Computed values

- PdPt2Ge4 [C2/m]: r²SCAN unscreened free-electron (Drude) plasma energy 4.77 eV, lowest of the three principal unscreened plasma energies 3.56 eV, energy of the lowest-lying plasmon 18.82 eV, localized surface plasmon resonance quality factor −ε1/ε2 at 633 nm 0.06, solar absorptance of an opaque sample 40 %, daylight transmission at 10 nm thickness 22 %
- BaPtCl6 [C2/c], Fe_Pt center: r²SCAN+rVV10 with HSE06 band edges zero-phonon energy for electron capture at a centre of charge 0 1.73 eV, structural relaxation energy after a defect of charge 0 captures an electron 0.60 eV, avg. phonon energy (e⁻ capture at q = 0) 32 meV, classical barrier height Eb for radiationless electron capture at defect charge 0 0.54 eV, PL band maximum ħω_max for radiative capture of a CBM electron in charge state 0 1.13 eV, full width at half maximum of the emission band at 300 K for electron capture at charge 0 0.44 eV
- alpha-Al2O3 [R-3c], N_O-N_O: PBE0 (remark: the host may rearrange around N_O–N_O(+3)) pairing energy (positive = bound) for (N_O-N_O)³⁺ formed from N_O¹⁺ + N_O²⁺ 2.71 eV
- W2Co21B6 [Fm-3m]: r²SCAN mean αL (100 K) 3.5 ×10⁻⁶ K⁻¹, mean αL (200 K) 6.5 ×10⁻⁶ K⁻¹, mean αL (300 K) 7.8 ×10⁻⁶ K⁻¹, mean αL (400 K) 8.4 ×10⁻⁶ K⁻¹, mean αL (500 K) 8.7 ×10⁻⁶ K⁻¹, mean αL (700 K) 9.0 ×10⁻⁶ K⁻¹
- In8As7P [F-43m], Mg_In center, Wyckoff position 16e (0.62, 0.62, 0.62), at the chemical potential limit most favorable to the defect: r²SCAN+rVV10 with HSE06 band edges formation energy with the Fermi level at midgap 0.64 eV
- KSrInCl6 [P-31c]: HSE06 calculated smallest valence-to-conduction band separation at the same k-point 5.30 eV, calculated band gap including spin-orbit coupling 5.30 eV
- Ba2AlNbO6 [Fm-3m]: r²SCAN splitting of the top two valence bands 0.00 eV
- NaLiY2S4 [Imma]: r²SCAN a-axis hole effective mass 1.1 m_0, hole eff. mass (c direction) 1.4 m_0, hole effective mass along b 1.8 m_0
- Y2B6O10(OH)4·H2O [C2/c]: r²SCAN+rVV10 ΔHf -2.44 eV/atom
- As2O5 [P212121]: revTPSS volume 12.5 A^3/atom; vs observed: volume = 12.07 Å³/atom (diffraction)
- Ba2CuN2 [I4/mmm], Rb_Ba center, 1 out of 10: r²SCAN energy of substitution 2.34 eV
- VAgZn2 [P4/mmm]: r²SCAN zz component of the Zn electric-field-gradient tensor in its principal axis system -2.26 ×10²¹ V/m², (Vxx − Vyy)/Vzz at the Zn site 0.00, Zn quadrupolar coupling constant CQ (absolute value) 6.67 MHz, frequency of the uppermost Zn NQR line 2.00 MHz
- YPS4 [C2/m]: r²SCAN+rVV10 4d orbital population per Y atom (occupied states) 1.7, 3p orbital population per P atom (occupied states) 2.8, 3p orbital population per S atom (occupied states) 4.6, occupied S 3p band centre relative to the VBM -2.28 eV
- tetragonal TiSb2(112) on a rhombohedral Ti5Al2C3(0001) substrate: r²SCAN+rVV10 separation work 3.14 J/m2, smallest cross-interface atomic separation 2.70 Å, work function difference (TiSb2 minus Ti5Al2C3) -0.312 eV
- Ag2CoScF7 [Imma]: r²SCAN+U zz component of the Co electric-field-gradient tensor in its principal axis system -9.96 ×10²¹ V/m², (Vxx − Vyy)/Vzz at the Co site 0.01, Co quadrupolar coupling constant CQ (absolute value) 101 MHz, frequency of the uppermost Co NQR line 21.7 MHz, zz component of the Sc electric-field-gradient tensor in its principal axis system 2.90 ×10²¹ V/m², (Vxx − Vyy)/Vzz at the Sc site 0.43
- VZnGa2 [I-4m2]: r²SCAN minimum V–Ga interatomic distance 2.60 Å, minimum Zn–Ga interatomic distance 2.60 Å